Simulation summary

Compound; Symmetry; Case; Method; Remark; Result; lab value
HgAuAsS3; Cc; -; r²SCAN+rVV10; -; "average volume of mercury atoms by Bader partitioning 23.8 Å^3; average volume of gold atoms by Bader partitioning 23.3 Å^3; average volume of arsenic atoms by Bader partitioning 19.9 Å^3; average volume of sulfur atoms by Bader partitioning 23.5 Å^3"; -
paraguanajuatite (Bi₂Se₃); -; -; r²SCAN+D3; -; bulk modulus K 33 GPa; bulk modulus 53 GPa (rhombohedral tetradymite, 300 K, high-pressure powder XRD)
zincblende AlP; #216; point defect O_P, in the growth that favours it most; r²SCAN with HSE06 band edges; -; "formation energy E_f of the defect with charge 0 for a Fermi level at the top of the valence band 2.80 eV; formation energy E_f of the defect with charge -1 for a Fermi level at the top of the valence band 4.94 eV"; -
Fm-3m CdF2(110) on F-43m ZnTe(110); -; -; r²SCAN+rVV10; -; "work of separation (WoS) 0.513 J m-2; shortest interfacial contact distance 1.91 angstrom; dipole potential step across the interface -1.19 eV"; -
V₁₃BaO₁₈; #2; -; r²SCAN+U; -; "elastic constant C24 6.9 GPa; elastic constant C25 15.5 GPa; elastic constant C26 10.2 GPa; elastic constant C34 -12.6 GPa; elastic constant C35 -25.8 GPa; elastic constant C36 -10.8 GPa"; -
In₂Se₂S; #109; point defect V_Se; DD-RSH-CAM; further charges may be stable; "(+2/0) CTL above the VBM 1.31 eV; (+2/0) CTL below the CBM 1.78 eV; (0/-2) CTL above the VBM 2.67 eV; (0/-2) CTL below the CBM 0.42 eV"; -
AgMg(110) on YOF(0001) (rhombohedral oxyfluoride structure); -; -; r²SCAN+rVV10 with HSE06 band edges; -; Schottky barrier to the conduction band 1.82 eV; -
Zn₃Hf₂Mg; #123; -; r²SCAN; -; "unscreened Drude plasma energy 4.62 eV; minimum principal-axis bare plasma energy ħω_p,min 3.85 eV; lowest plasmon energy 14.46 eV; −ε1/ε2 at 633 nm 0.05; solar absorptivity of the opaque material 40 %; VLT (10 nm film) 26 %"; -
HgZrTe₂; #166; -; DFT-LDA; doubtful: it includes the strain energy of another functional's geometry; formation energy -0.54 eV atom⁻¹; -
Sn₄Ga₃; #12; -; r²SCAN; -; "elastic constant C44 34.8 GPa; elastic constant C55 34.2 GPa; elastic constant C66 23.3 GPa; elastic constant C15 -19.0 GPa; elastic constant C25 20.5 GPa; elastic constant C35 0.7 GPa"; -
4H-SiC; -; (O_C–Al_Si) defect complex; r²SCAN; -; "(+1/0) CTL above the VBM 2.17 eV; (0/-1) CTL above the VBM 2.47 eV"; -
GaCaLiP₂; #12; -; r²SCAN; -; "electron effective mass for density of states calculations 1.2 mₑ; CB effective density of states at 300 K 3.5e+19 cm^-3; energy difference between the first and second conduction bands 0.48 eV; mh* 0.43 mₑ; DOS effective mass m*_DOS (holes) 1.2 mₑ; hole effective density of states (Nv) at 300 K 3.1e+19 cm^-3"; -